{"formula": "ScYAlN3", "sg": "P3m1", "xc": "optB88-vdW", "calculated min. direct gap [eV]": 1.578}
{"formula": "AlBNP", "sg": "P3m1", "xc": "r²SCAN", "calculated min. direct gap [eV]": 1.586}
{"formula": "ordered In0.5Al0.5Sb", "sg": "P-4m2, no. 115", "case": "-2.25% (001) biaxial strain, out-of-plane dimension fixed", "xc": "HSE06@PBE", "calculated min. direct gap [eV]": 1.161}
{"formula": "BaCu2Se2", "sg": "I4/mmm", "measured": "BaCu2Se2 (Pnma): optical gap = 1.8 eV (roughly, at room temperature, by optical transmission and diffuse reflectance, on a polycrystal)", "xc": "PBE", "calculated min. direct gap [eV]": 0.417}
{"formula": "CuAu-ordered Ga2PAs", "sg": "P-4m2", "case": "-3% biaxial strain in the (001) plane, other dimensions held", "measured": "GaP0.5As0.5 (alloy, F-43m): smallest direct gap = 2.04 eV (polycrystal, 1e+17 carriers per cm³, 300 K, electroreflectance)", "xc": "HSE06", "calculated min. direct gap [eV]": 2.092}
{"formula": "SnGeTe2", "case": "sheet", "xc": "LDA (VWN)", "calculated min. direct gap [eV]": 0.735}
{"formula": "ordered Ge0.25Si0.75", "sg": "Fmm2, no. 42", "case": "uniaxially strained by -1% along [100]", "xc": "RPBE", "calculated min. direct gap [eV]": 0.652}
{"formula": "BeTe", "sg": "F-43m, no. 216", "case": "(001) plane strained biaxially by +0.75%", "measured": "unstrained BeTe (zinc blende, F-43m): smallest direct gap = 4.1 eV (300 K, optical reflection)", "xc": "HSE06@PBE", "calculated min. direct gap [eV]": 4.383}
{"formula": "zinc-blende AlP", "case": "uniaxially strained by +2% along [111]", "measured": "unstrained AlP (F-43m): smallest direct gap = 3.62 eV", "xc": "GW (G0W0@PBE)", "calculated min. direct gap [eV]": 3.940}
{"formula": "beta-SrCN2", "xc": "HSE06@PBE", "calculated min. direct gap [eV]": 5.406}
{"formula": "PbTiO3", "sg": "P4mm", "case": "+0.75% biaxial strain in the (001) plane", "xc": "r²SCAN", "calculated min. direct gap [eV]": 2.405}
{"formula": "InBN2", "sg": "P-4m2", "xc": "HSE06@PBE", "calculated min. direct gap [eV]": 1.961}
{"formula": "4H-Ge", "sg": "P63/mmc", "case": "-3% biaxial strain in the (0001) plane", "xc": "PBE0", "calculated min. direct gap [eV]": 1.242}
{"formula": "ordered Ga0.5Al0.5N", "sg": "P3m1, no. 156", "case": "(0001) plane strained biaxially by -1.2%", "xc": "optB88-vdW", "calculated min. direct gap [eV]": 2.719}
{"formula": "GeSSe", "case": "two-dimensional (2D) nanosheet, bilayer, one layer rotated by 180°, Se directly above S", "xc": "HSE03", "remark": "doubtful: the step to a band edge, which was taken from another method's bands, may not hold here", "calculated min. direct gap [eV]": 0.924}
{"formula": "TiS2", "case": "sheet", "xc": "GFN1-xTB (tight binding)", "calculated min. direct gap [eV]": 0.732}